Compound & Symmetry & System & Theory & Remark & Result & measured \\
\hline
CuNbPdRu & Pmmm, No. 47 & - & HSE & - & min. optical phonon freq. at Γ (imag. as negative) 83.06 cm-1 & - \\
Ca2O4Pd & Cmmm, No. 65 & - & GGA-PBEsol & - & min. optical phonon freq. at Γ (imag. as negative) 128.5 cm-1; average high-frequency dielectric constant 4.832; zero-frequency electronic refractive index (directional average) 2.198 & - \\
BaPdAlIn & R3m & on the lattice of BaPdZnIn & GGA-PBEsol & - & min. optical phonon freq. at Γ (imag. as negative) 74.20 cm-1 & - \\
BiBr6CsSr & P312, No. 149 & - & GGA-PBEsol & - & min. optical phonon freq. at Γ (imag. as negative) 12.24 cm-1; average high-frequency dielectric constant 3.120; zero-frequency electronic refractive index (directional average) 1.766; birefringence Δn (ne − no) -0.105 & - \\
AlScZn2 & P4/mmm, No. 123 & - & GGA-PBEsol & - & min. optical phonon freq. at Γ (imag. as negative) 118.0 cm-1; e-ph resistivity at 300 K (I ∥ ab) 15.94 μΩ-cm; phonon-limited resistivity along the c axis at 300 K 12.57 μΩ-cm; electron-phonon coupling parameter 0.449; electronic mean free path at T = 300 K 6.567 nm & - \\
Mg2Mn5STe6 & R3m, No. 160 & on the lattice of Mg2Zn5STe6 & PET-OMat-S (machine-learned potential) & - & min. optical phonon freq. at Γ (imag. as negative) 13.35 cm-1 & - \\
Ga2MgSrZn & I-4m2, No. 119 & +0.75% biaxial strain in the (110) plane & PET-MAD-S 1.6 (machine-learned potential) & - & min. optical phonon freq. at Γ (imag. as negative) 91.42 cm-1 & - \\
Al2GeSe & I-42d, No. 122 & +3% biaxial strain in the (001) plane & GGA-PBEsol & - & min. optical phonon freq. at Γ (imag. as negative) 82.93 cm-1 & - \\
α′-Ag3In & - & +0.5% uniaxial strain along [111] & GGA-PBEsol & doubtful: the k-mesh, or the interpolation on it, may be too coarse & min. optical phonon freq. at Γ (imag. as negative) 96.65 cm-1 & - \\
Cs2F6Hf & P-3m1, No. 164 & - & GGA-PBEsol & - & min. optical phonon freq. at Γ (imag. as negative) 50.32 cm-1; average high-frequency dielectric constant 2.346; zero-frequency electronic refractive index (directional average) 1.532; birefringence Δn (ne − no) -0.026 & - \\
Ag2S4SiSr & I222, No. 23 & - & r²SCAN & - & min. optical phonon freq. at Γ (imag. as negative) 46.12 cm-1; average high-frequency dielectric constant 5.736; zero-frequency electronic refractive index (directional average) 2.395 & - \\
Au5Sn & R32 & - & GGA-PBEsol & - & min. optical phonon freq. at Γ (imag. as negative) 41.68 cm-1 & - \\
AlSb & F-43m & +0.75% shear strain between [110] and [001] & optB88-vdW & - & min. optical phonon freq. at Γ (imag. as negative) 305.7 cm-1 & - \\
γ-InSe & R3m, No. 160 & -3% biaxial strain in the (0001) plane & rev-vdW-DF2 & - & min. optical phonon freq. at Γ (imag. as negative) 37.58 cm-1; κl,avg (300 K) 6.607 W m⁻¹ K⁻¹; lattice contribution to the thermal conductivity normal to the c axis at 300 K 9.218 W m⁻¹ K⁻¹; lattice thermal conductivity parallel to c (300 K) 1.386 W m⁻¹ K⁻¹; mean phonon thermal conductivity κph at 300 K, excluding phonon-isotope scattering 6.730 W m⁻¹ K⁻¹ & unstrained InSe (R3m): thermal conductivity = 0.76 W/(m K) (along c, 295 K, time-domain thermoreflectance); unstrained InSe (γ, R3m): thermal conductivity = 8.5 W/(m K) (in the basal plane) \\
F6PbRb2Zn & Fm-3m, No. 225 & - & vdW-DF & - & min. optical phonon freq. at Γ (imag. as negative) -106.7 cm-1 & - \\
Al2Ga3N2P3 & R3m, No. 160 & - & GGA-PBEsol & doubtful: differences from other cells or methods may come from unequal k-meshes, smearings or other settings & min. optical phonon freq. at Γ (imag. as negative) 55.59 cm-1 & - \\
BeMgTe4Zn2 & R3m, No. 160 & -0.8% biaxial strain in the (10-10) plane & r²SCAN & - & min. optical phonon freq. at Γ (imag. as negative) 33.50 cm-1 & - \\
MoCl3 & R-3c & - & LDA & - & min. optical phonon freq. at Γ (imag. as negative) 117.2 cm-1 & - \\
HgS2Sn & R-3m, No. 166 & - & N12 & - & min. optical phonon freq. at Γ (imag. as negative) 16.75 cm-1 & - \\
Al2Au2S3Se & C2, No. 5 & - & r²SCAN & - & min. optical phonon freq. at Γ (imag. as negative) 37.87 cm-1; average high-frequency dielectric constant 6.464; zero-frequency electronic refractive index (directional average) 2.542 & - \\
AsGa2In3P4 & Imm2, No. 44 & - & r²SCAN & - & min. optical phonon freq. at Γ (imag. as negative) 48.59 cm-1; κl,avg (300 K) 20.87 W m⁻¹ K⁻¹; mean phonon thermal conductivity κph at 300 K, excluding phonon-isotope scattering 21.11 W m⁻¹ K⁻¹ & - \\
BaPt2Zn2 & I4/mmm, No. 139 & - & SevenNet-0 (machine-learned potential) & - & min. optical phonon freq. at Γ (imag. as negative) 51.54 cm-1 & - \\
S5TeZn6 & Cm, No. 8 & +2% uniaxial strain along [010], other dimensions held & PET-OMat-S (machine-learned potential) & - & min. optical phonon freq. at Γ (imag. as negative) 45.42 cm-1 & - \\
LuPd2Ag & P4/mmm & on the lattice of ScPd2Ag & GGA-PBEsol & - & min. optical phonon freq. at Γ (imag. as negative) 124.6 cm-1 & - \\
CaClCsS & R3m, No. 160 & - & LDA & - & min. optical phonon freq. at Γ (imag. as negative) 82.39 cm-1 & - \\
Pt3Si & Pm-3m, No. 221 & - & HISS & - & min. optical phonon freq. at Γ (imag. as negative) -125.2 cm-1 & - \\
BeNb3Ta2 & R-3m, No. 166 & - & MACE-MPA-0 (machine-learned potential) & - & min. optical phonon freq. at Γ (imag. as negative) 73.40 cm-1 & - \\
Br4KPdRb & Pmmm, No. 47 & - & LDA & - & min. optical phonon freq. at Γ (imag. as negative) 60.36 cm-1 & - \\
GeNbTa & Fmmm, No. 69 & -1% uniaxial strain along [001] & SevenNet-0 (machine-learned potential) & - & min. optical phonon freq. at Γ (imag. as negative) 62.39 cm-1 & - \\
BIn4Sb5 & R3m, No. 160 & - & r²SCAN & - & min. optical phonon freq. at Γ (imag. as negative) 26.58 cm-1 & - \\
CuSiAsTe & R3m & - & PET-OMAD-S (machine-learned potential) & - & min. optical phonon freq. at Γ (imag. as negative) 48.97 cm-1 & - \\
TiPtNiZn & I-4m2 & -0.75% uniaxial strain along [100] & GGA-PBEsol & - & min. optical phonon freq. at Γ (imag. as negative) 142.9 cm-1 & - \\